First-principles data

tetragonal CsMg2P3Zn2 (space group P-4m2); r2SCAN; ⟨V_Bader⟩(Cs): 37.3 Å^3; ⟨V_Bader⟩(Mg): 6.1 Å^3; ⟨V_Bader⟩(Zn): 16.2 Å^3; ⟨V_Bader⟩(P): 34.4 Å^3
monoclinic S5SnTeW2 (space group Cm); HSE06; theoretical bandgap energy: 0.76 eV
trigonal Ni2Se3 (space group P-31c); r2SCAN + spin-orbit coupling; orbital contribution to the Se magnetic moment with spins oriented along the c axis: 0.003 μ_B
rhombohedral GaRu3Sc4 (space group R-3m); r2SCAN+rVV10; atomic volume: 16.6 Å3/atom
Ba2Ag3AuZn4 (space group P-4m2); r2SCAN; ħω_p (intraband, unscreened): 4.44 eV; minimum Drude plasma frequency over polarization directions: 3.75 eV; position of the lowest plasmon resonance: 7.82 eV; plasmonic FOM (−Re ε/Im ε) at 633 nm: 0.56; total solar absorptance of an opaque surface: 30 %; daylight transmittance of a 10 nm film: 27 %
zinc-blende HgSe (space group F-43m); r2SCAN; compression modulus: 50 GPa; vs experiment: bulk modulus = 51.6 GPa (zinc blende, high-pressure elastic constant measurement)
hexagonal BCa3N3 (space group P63/m), at a temperature of 300 K; r2SCAN; size of cubic forces relative to harmonic forces in per cent for classical thermal motion: 14; percent 4-phonon contribution to τ⁻¹ of heat-carrying phonons: 4; wave-like tunneling share of κL in percent: 3
hexagonal MoN3Nb2 (space group P63/mmc); r2SCAN; electron-phonon resistivity at 300 K: 50.3 micro-ohm cm
tetragonal CoFe2Mn (space group P4/mmm), 1/1 superlattice; PBEsol; magnetic moment: 1.85 μB/atom
CsBe2MnCl8 (space group P-1); r2SCAN+U+rVV10; mh* at 24° from [11−1]: 1.1 m_0; mh* at 9° from [111]: 2.4 m_0; effective mass of holes at 27° to the bc-plane normal: 8.2 m_0
rhombohedral Br6In2NaSc (space group R3); r2SCAN+rVV10 shifted to the HSE06 gap; static index of refraction (electronic only): 2.07; high-frequency dielectric constant: 4.27; refractive index at 589 nm: 2.17; double refraction at long wavelengths: 0.038; Δn(589 nm): 0.049; V-number: 14
Ni0.938Cu0.062O (space group Fm-3m), random alloy; r2SCAN+U; mixing enthalpy ΔH_mix: 5.6 meV per atom; regular solution parameter Ω: 0.192 eV per shared site; density: 6.79 g/cm³; (V − V_Vegard)/V_Vegard: 0.1 %